When AlFe (Pm-3m) is measured, the volume is 12.32 Å³/atom (diffraction). According to r²SCAN, AlFe (space group Imma) has a volume of 12.7 Å³/atom.
At the r²SCAN level, Ge2IrRuY (space group I-4m2) shows a mean interband ε″ (800–2500 nm) of 17.
According to r²SCAN, Ca3CoGa3Ge2 (space group P-62m) has a ρλ along the worst axis of 40.9 ×10⁻¹⁶ Ω m².
According to r²SCAN+rVV10, InSSeY (space group R3m) (T/K = 300) has a lattice contribution to the thermal conductivity of 0.88 W/mK, a monoisotopic lattice thermal conductivity of 0.88 W/mK, a lattice thermal conductivity at a crystallite size of 100 nm of 0.72 W/mK, a phonon thermal diffusivity of 0.60 mm²/s, a volumetric specific heat at constant volume of 1.46 MJ/(m³ K) and an anharmonic linewidth/frequency (heat-capacity-weighted, %) of 6.9.
At the r²SCAN+rVV10 level, cubic YB6(111)/cubic V3Ge(111) shows a separation work of 3.11 J/m^2, a smallest cross-interface atomic separation of 2.00 angstrom and a Φ(YB6) − Φ(V3Ge) of 0.25 eV.
According to r²SCAN+U, BaFe2Nb2O9 (space group Fmm2) has a calculated VBM–CBM gap of 1.71 eV.
At the r²SCAN level, Bi2Ir3S2 (space group C2/m) shows a free-carrier plasma frequency of 2.63 eV, an rms electron group velocity at EF of 4.21 ×10⁵ m/s, a ρ0λ product of 32.8 ×10⁻¹⁶ Ω m², a minimum unscreened plasma frequency of 2.35 eV, a largest principal plasma frequency of 3.05 eV and a ρλ product along the best axis of 27.8 ×10⁻¹⁶ Ω m².
According to r²SCAN, BiCr4Se8 (space group R-3m) has an average Bader volume of Bi of 24.0 Å³, an average Bader volume of Cr of 10.6 Å³ and an average Bader volume of Se of 30.5 Å³.
At the r²SCAN level, Co3NiSi4 (space group R3) shows an average Bader charge of Co of -0.48 e, an average Bader charge of Ni of -0.43 e and an average Bader charge of Si of 0.47 e.
According to r²SCAN, Ag5Br2PS4 (space group Amm2) has an occupied Br 4p band center relative to the valence band maximum of -2.48 eV.
According to r²SCAN, Cr5S8Zn (space group I-4m2) has a B/G ratio of 2.36, a longitudinal elastic wave velocity (vl) of 6.16 km s⁻¹, a transverse speed of sound of 3.20 km s⁻¹, a mean acoustic wave velocity of 3.58 km s⁻¹, a Debye temp. of 407 K and a κ_min of 1.0 W/mK.
At the r²SCAN level, N5Tb6 (space group P-3m1) (NM calculation) shows a crystallographic density Dx of 9.28 g cm⁻³ and a DOS at EF of 0.289 per eV per atom.
According to PBEsol, the OTi4 (2 2 1) surface (space group Cmce) has a work function Φ of 3.95 eV.
At the r²SCAN+U level, NiO10P2Ti2 (space group P21/c) shows a stiffness matrix element C44 of 76.5 GPa, a stiffness matrix element C55 of 52.1 GPa, a stiffness matrix element C66 of 64.9 GPa, a stiffness matrix element C15 of 9.0 GPa, a stiffness matrix element C25 of 0.5 GPa and a stiffness matrix element C35 of 3.3 GPa.
According to r²SCAN, MnRu2Ti (space group P4/mmm) has a ΔHf of -0.51 eV/atom.
At the r²SCAN+rVV10 shifted to the HSE06 gap level, C8H12Cl4FeN6 (space group P-1) shows a long-wavelength refractive index of 2.03, an optical permittivity ε_opt of 4.14, a double refraction at long wavelengths of 0.626, a birefringence at 589 nm of 2.106 and an E_onset (direct absorption, α = 1/μm) of 1.80 eV.